Mn
Electron affinity: no stable anion

Fe
Electron affinity: 0.15 eV

Co
Electron affinity: 0.66 eV

Ni
Electron affinity: 1.16 eV